| crystal | symmetry | case | method | remark | result | observed |
|---|---|---|---|---|---|---|
| calcium nickel fluoride (Ca<sub>2</sub>NiF<sub>6</sub>) | P4<sub>2</sub>/mnm | - | HSE06 | - | computed band gap E<sub>g</sub> 6.54 eV | - |
| stannite-type SnMnCu<sub>2</sub>S<sub>4</sub> | - | - | r²SCAN | - | square root of the per-axis mean-square displacement (MSD) of Cu at 298 K 0.132 Å; square root of the per-axis mean-square displacement (MSD) of Mn at 298 K 0.112 Å; square root of the per-axis mean-square displacement (MSD) of Sn at 298 K 0.095 Å; square root of the per-axis mean-square displacement (MSD) of S at 298 K 0.101 Å | - |
| C30H24CoN8O10 | P-1 | - | r²SCAN+rVV10 | - | in-plane m<sub>h</sub>* 12 m_e; energy separation to the next valence band of the same spin 1.08 eV | - |
| C<sub>10</sub>H<sub>7</sub>NS | P-1 | - | r²SCAN+rVV10 | - | mean Bader basin volume V<sub>Bader</sub> of C 10.4 Å^3; mean Bader basin volume V<sub>Bader</sub> of H 6.7 Å^3; mean Bader basin volume V<sub>Bader</sub> of N 23.7 Å^3; mean Bader basin volume V<sub>Bader</sub> of S 25.9 Å^3 | - |
| indium uranium tin telluride (In<sub>2</sub>USnTe<sub>4</sub>) | P2/m | - | r²SCAN+rVV10 | - | magnitude of the spin contribution to the uranium magnetic moment in the presence of SOC 2.31 μ_B | - |
| yttrium lutetium vanadium oxide (YLuV<sub>2</sub>O<sub>8</sub>) | I-4 | - | HSE06 | without LO-TO splitting | highest-frequency Γ mode without LO–TO splitting 875 cm^-1 | - |
| potassium protactinium iridium oxide (K<sub>2</sub>PaIrO<sub>6</sub>) | Fm-3m | - | HSE06 | - | computed minimum direct energy gap 1.25 eV | - |
| ordered Cs<sub>0.5</sub>Li<sub>0.5</sub>PuF<sub>4</sub> | P2/m | - | HSE06 | - | computed band gap E<sub>g</sub> 3.59 eV | - |
| VSe<sub>2</sub>H | R3m | 2D sheet, 1 monolayer | vdW-DF3-opt1 | - | energy of cleavage 0.33 J m⁻² | - |
| Ca<sub>2</sub>Ga<sub>2</sub>O<sub>5</sub>(110) with a BaO<sub>2</sub>(001) overlayer | - | - | r²SCAN+rVV10 | - | work of separation 0.74 J m⁻²; minimum interfacial distance 1.95 Å; interface dipole -0.93 eV | - |
| KSrFeCmO6 | F-43m | - | r²SCAN+U | - | total magnetization 9 μB per formula unit; μ_0M_s 0.79 T; spin polarization ratio at the Fermi level 100 % | - |
| HoTl(100) with a TaAs<sub>2</sub>(20-1) overlayer | - | - | r²SCAN+rVV10 | - | work of separation 3.41 J m⁻²; minimum interfacial distance 2.68 Å; interfacial contact potential 1.86 eV | - |
| Ta4Ga2N | Pbam | - | r²SCAN | - | electronic DOS at the Fermi energy 0.32 per eV per atom | - |
| Mg-Mn-Pd compound Mg<sub>2</sub>MnPd<sub>8</sub> | C2/m | - | r²SCAN | - | V<sub>zz</sub>(Mg) -0.39 ×10²¹ V/m²; (V<sub>xx</sub> − V<sub>yy</sub>)/V<sub>zz</sub> at the Mg site 0.18; Mg NQCC (absolute value) 1.86 MHz; maximum magnesium nuclear quadrupole resonance (NQR) frequency 0.555 MHz; V<sub>zz</sub>(Mn) 0.51 ×10²¹ V/m²; (V<sub>xx</sub> − V<sub>yy</sub>)/V<sub>zz</sub> at the Mn site 0.47 | - |
| Sr-Au-Ga-Al compound SrAu<sub>2</sub>GaAl | P4/nmm | - | r²SCAN | - | mean Bader basin volume V<sub>Bader</sub> of Sr 18.7 Å^3; mean Bader basin volume V<sub>Bader</sub> of Au 30.5 Å^3; mean Bader basin volume V<sub>Bader</sub> of Ga 17.5 Å^3; mean Bader basin volume V<sub>Bader</sub> of Al 9.5 Å^3 | - |
| trirutile Ta<sub>2</sub>MgO<sub>6</sub> | - | - | HSE06, corrected for spin-orbit coupling | - | computed minimum direct energy gap 4.50 eV | optical gap = 4.28 eV (at an unstated temperature, from the absorption edge in transmission, on a single crystal) |